DFT results

ordered Al<sub>0.25</sub>In<sub>0.75</sub> (space group Pm-3m) / GGA-PBE / cell volume per atom: 24.9 Å^3/atom
AgAlO<sub>2</sub> (space group P6<sub>3</sub>/mmc), under 4 GPa pressure / GGA-PBEsol / cell volume per atom: 10.7 Å^3/atom [experiment: AgAlO2 (P63/mmc) at ambient pressure: volume 11.09 Å³/atom (diffraction)]